The first ionization potential is 13.62 eV for O, 7.65 eV for Mg, 6.11 eV for Tl and 6.28 eV for Cf.